Simulation summary

Task: estimate the r²SCAN, averaged at 300 K result for ordered Y2Sn0.5Ge1.5O7 in R-3m.
Answer: direction-averaged hole mass 1.99 mₑ

Q: What does DFT-r2SCAN give for LaTa8N in I4/mmm?
A: The shear modulus is 60 GPa and the Young's modulus of elasticity is 163 GPa.

As measured, Na2MgSiO4 (Pc) has a volume of 12.65 Å³/atom (diffraction).
Q: What does the RPA on the volume (on PBEsol's orbitals) give for Na2MgSiO4 in Pc?
A: The RPA atomic volume is 12.71 Å^3/atom.

Q: What does r²SCAN+rVV10 give for SrCu2Si(0001) surface in P63/mmc (another cut of the same face)?
A: The work function Φ is 2.77 eV.

Q: What does DFT-HSE06 give for Ag2BaSiSe4 in I-42m?
A: The calculated E_g^dir is 1.93 eV.

Q: What does vdW-DF-cx give for Li4PdPt3H4 in P4/mmm?
A: The atomic volume is 9.7 Å^3/atom.

As measured, Fe3B (tetragonal, I-4) has a density of 7.3 g/cm³.
Task: estimate the DFT-r2SCAN result for orthorhombic triiron boride in Pnma.
Answer: ρ_calc 7.45 g/cm^3, E_compound − E_competing phases 21 meV/atom, energy of cohesion 5.21 eV/atom and Fermi-level density of states 0.43 per eV per atom

Task: estimate the DFT-PBE result for ZrCo2Be in R-3m (without spin polarization).
Answer: shear modulus 32 GPa and Young's modulus of elasticity 88 GPa